Computed values

PSb2Sc6 (space group #189) by r²SCAN → real part ε_1 of the complex permittivity for 633 nm light -0.07, ε″(633 nm) 15
As2CdSi (space group #115) by PBEsol → K_0 65 GPa
VS2 (space group R-3m), -1.6% biaxial strain in the (0001) plane by r2SCAN+D3(BJ) → wavenumber of the lowest-lying optical phonon at the Brillouin zone centre (negative if imaginary) 259.1 cm-1
CuScxGa1−xO2 (x = 0.9) (space group #166), random alloy by r²SCAN → energy of mixing 9.5 meV atom⁻¹, solid-solution interaction parameter W 0.422 eV per shared site, ρ_calc 4.74 g/cm^3, V/V_Vegard − 1 0.1 %
Al3CuHfLu (space group #160) by r²SCAN → ρ_calc 7.99 g/cm^3, formation energy with respect to competing phases 44 meV atom⁻¹, cohesive energy 4.69 eV/atom, Fermi-level density of states 0.60 per eV per atom
CaNb2O6 (space group #60) by r²SCAN → atomic volume 13 Å³ per atom [measured: volume 12.41 Å³/atom (diffraction)]
Fe5Ta4Ti (space group #123) by r²SCAN → real part ε_1 of the complex permittivity for 633 nm light 5.1, ε″(633 nm) 25
Na4Cr2O5 (space group Fddd) by PBE+U → magnetic moment per atom 0.0 μ_B/atom